The element niobium (Nb) has an electron affinity of 89 kJ/mol.

The measured electron affinity of molybdenum (Mo) is 72 kJ/mol.

For ruthenium (Ru), the electron affinity is 101 kJ/mol.

Tables give the electron affinity of rhodium (Rh) as 110 kJ/mol.

Palladium (Pd) has an electron affinity of 54 kJ/mol.

The electron affinity of silver (Ag) is 126 kJ/mol.